DFT results

With r2SCAN meta-GGA, we obtain for cubic AlP an index of refraction (n) of 2.706. Measurements on AlP (F-43m) find a refractive index of 3 (zincblende, 298 K). Calculations on Ba2TiGe2O8 (Cmm2) with DFT (PBE) (remark: of the electrons alone, at long wavelengths) yield an index of refraction (n) of 1.86 and a birefringence of 0.0443. With r2SCAN meta-GGA, we obtain for villiaumite (NaF) (remark: of the electrons alone, at long wavelengths) an index of refraction (n) of 1.34. Measurements on it find a refractive index of 1.3319 (at 405 nm). Calculations on perovskite RbMnF3 (Pm-3m) (on the r2SCAN+U structure) with r2SCAN+U with independent particles and G0W0's gap, at 589 nm yield an index of refraction (n) of 1.49 and a birefringence of 0.000. Experiment gives it a refractive index of 1.483 (powder, at 589 nm, grain immersion).